Calculated properties

## Ni5AuCo2 in I4/mmm
PBEsol results
lattice constant a: 5.063 Å
lattice constant c: 7.068 Å
density: 11.15 g/cm³
mean distance to the nearest neighbour: 2.515 Å
mean distance from Co to its 12 nearest neighbours: 2.521 Å

## tetragonal LuScSi in I4/mmm, -2% (001) biaxial strain
r2SCAN results
lattice constant a: 4.077 Å
lattice constant c: 15.20 Å
density: 6.519 g/cm³
mean distance to the nearest neighbour: 2.870 Å
shortest distance from Sc to its first shell of neighbours: 2.855 Å
longest distance from Sc to its first shell of neighbours: 2.883 Å

## tetragonal Cs2BrIF2 in I4mm
HSE06 results
lattice constant a: 4.367 Å
lattice constant c: 21.48 Å
density: 4.139 g/cm³
mean distance to the nearest neighbour: 2.646 Å
mean distance from I to its nearest neighbour: 2.330 Å

## CrCu4 in C2/m
r2SCAN results
remark: doubtful: the cells may differ in a second way, such as a distortion that only some of them made, so their differences needn't come from the stated change
lattice constant a: 4.344 Å
lattice constant b: 2.499 Å

## monoclinic Mg2Cd5STe6 in Cm
HSE06 results
lattice constant a: 32.53 Å
lattice constant b: 4.554 Å
lattice constant c: 6.395 Å
density: 5.034 g/cm³
mean distance to the nearest neighbour: 2.727 Å
β of the conventional cell: 101.2 °

## cubic ZrIrCoZn in F-43m, Pt_Ir, 1 out of 8
r2SCAN results
remark: doubtful: the cells may be in different spin or electronic states, so their differences needn't come from the stated change
lattice constant a: 6.214 Å
mean distance from the doped site to its 8 nearest neighbours: 2.710 Å
change in volume per atom: 2.012 %

## monoclinic AgHgPS4 in Pc
PBEsol results
lattice constant a: 6.222 Å
lattice constant b: 6.403 Å
lattice constant c: 9.649 Å

## orthorhombic Cd3HgSeS3 in Amm2
HSE06 results
lattice constant a: 4.219 Å
lattice constant b: 8.438 Å
lattice constant c: 11.92 Å
density: 5.579 g/cm³
mean distance to the nearest neighbour: 2.571 Å

## orthorhombic Ta5Mn in Cmmm, -4.5% (001) biaxial strain
r2SCAN results
lattice constant a: 4.412 Å
lattice constant b: 13.00 Å
lattice constant c: 3.379 Å
density: 16.45 g/cm³
mean distance to the nearest neighbour: 2.702 Å
shortest distance from Ta to its first shell of neighbours: 2.636 Å

## monoclinic mercurous sulfate (Hg2SO4) in P2/c, -1.6% uniaxial strain parallel to [010]
r2SCAN+D3(BJ) results
lattice constant a: 6.347 Å
lattice constant b: 4.324 Å
lattice constant c: 8.431 Å
density: 7.143 g/cm³
mean distance to the nearest neighbour: 1.688 Å
shortest distance from S to its first shell of neighbours: 1.457 Å
expt.: Hg2SO4 (P2/c): a = 6.28, b = 4.427, c = 8.367 Å (X-ray diffraction, on the paper's own axes)

## orthorhombic Mg3Hf3NiPd5 in Cmm2
r2SCAN results
lattice constant a: 4.584 Å
lattice constant b: 13.77 Å
lattice constant c: 6.486 Å
density: 9.729 g/cm³
mean distance to the nearest neighbour: 2.744 Å
shortest distance from Mg to its first shell of neighbours: 2.803 Å

## skutterudite rhodium triantimonide
r2SCAN+D4 results
lattice constant a: 9.276 Å
expt.: a = 9.229 Å

## cubic TaCo2 in Fd-3m
PBEsol results
lattice constant a: 6.638 Å
density: 13.57 g/cm³
mean distance to the nearest neighbour: 2.482 Å
mean distance from Ta to its 16 nearest neighbours: 2.783 Å
expt.: a = 6.761 Å (C15, 298 K); TaCo2 (α, MgZn2 type, P63/mmc): density = 12.73 g/cm³ (X-ray density, X-ray diffraction)

## orthorhombic Pb3SnS4 in Pmm2
rev-vdW-DF2 results
lattice constant a: 4.185 Å
lattice constant b: 8.370 Å
lattice constant c: 5.964 Å
density: 6.903 g/cm³
mean distance to the nearest neighbour: 2.883 Å
shortest distance from Sn to its first shell of neighbours: 2.727 Å

## defect chalcopyrite zinc gallium selenide
r2SCANh results
lattice constant a: 5.564 Å
lattice constant c: 10.912 Å
expt.: a = 5.496, c = 10.99 Å (defect chalcopyrite, 298 K, structure assignment uncertain)

## orthorhombic Ti5Mo3N4 in Pmm2, W_Mo (site 1 of 3), 1 out of 6
r2SCAN results
lattice constant a: 4.157 Å
lattice constant b: 4.269 Å
lattice constant c: 8.255 Å
mean distance from the doped site to its 3 nearest neighbours: 2.088 Å
change in volume per atom: -0.377 %

## orthorhombic SnSi4C in Imm2, -3.6% (001) biaxial strain
r2SCAN results
lattice constant a: 3.534 Å
lattice constant b: 3.642 Å
lattice constant c: 16.58 Å
density: 3.783 g/cm³
mean distance to the nearest neighbour: 2.182 Å
shortest distance from Si to its first shell of neighbours: 2.013 Å

## cubic GdPdBi in F-43m
r2SCAN0 results
lattice constant a: 6.703 Å
expt.: a = 6.691 Å (300 K, powder X-ray diffraction)

## orthorhombic V2Cu3Ni3 in Pmmm, +1.2% uniaxial strain parallel to [010]
PBEsol results
lattice constant a: 3.431 Å
lattice constant b: 3.643 Å
lattice constant c: 7.412 Å
density: 8.399 g/cm³
mean distance to the nearest neighbour: 2.497 Å
shortest distance from Cu to its first shell of neighbours: 2.502 Å

## trigonal RbSnSb in P3m1
r2SCAN results
lattice constant a: 4.461 Å
lattice constant c: 6.814 Å
density: 4.610 g/cm³
mean distance to the nearest neighbour: 3.181 Å

## rhombohedral In3Ga2P4Sb in R3m, +0.8% (0001) biaxial strain
r2SCAN results
lattice constant a: 4.164 Å
lattice constant c: 50.97 Å
density: 4.747 g/cm³
mean distance to the nearest neighbour: 2.486 Å
shortest distance from Ga to its first shell of neighbours: 2.370 Å
longest distance from Ga to its first shell of neighbours: 2.499 Å

## tetragonal TaNbSe in P4/nmm
r2SCAN+D3(BJ) results
lattice constant a: 3.371 Å
lattice constant c: 9.840 Å
density: 10.48 g/cm³
mean distance to the nearest neighbour: 2.707 Å
mean distance from Ta to its 13 nearest neighbours: 3.007 Å
mean distance from Nb to its 13 nearest neighbours: 2.993 Å

## orthorhombic SrCaY4O8 in Amm2, -2.4% (001) biaxial strain
r2SCAN results
lattice constant a: 10.74 Å
lattice constant b: 3.253 Å
lattice constant c: 11.26 Å
density: 5.162 g/cm³
mean distance to the nearest neighbour: 2.249 Å
shortest distance from Ca to its first shell of neighbours: 2.298 Å

## rhombohedral InAlPAs in R3m, +2% (0001) biaxial strain
r2SCAN results
lattice constant a: 4.178 Å
lattice constant c: 19.82 Å
density: 4.120 g/cm³
mean distance to the nearest neighbour: 2.450 Å
shortest distance from In to its first shell of neighbours: 2.561 Å
longest distance from In to its first shell of neighbours: 2.647 Å